{"formula": "1T-germanium disulfide", "sg": "P-3m1", "lab value": "GeS2 (I-42d): volume = 22.88 Å³/atom (diffraction)", "xc": "r²SCAN+rVV10", "V/N [Å^3/atom]": 19.8}
{"formula": "Ca6Ge2Se3S5", "sg": "Cm", "xc": "hybrid DFT (HSE06)", "V/N [Å^3/atom]": 24.2}
{"formula": "molybdenum (Mo)", "lab value": "volume = 15.58 Å³/atom (diffraction)", "xc": "LAK", "V/N [Å^3/atom]": 16.3}
{"formula": "SiP", "sg": "Fm-3m", "lab value": "SiP (Cmc21): volume = 20.64 Å³/atom (293 K, diffraction)", "xc": "DFT (r2SCAN)", "V/N [Å^3/atom]": 15.2}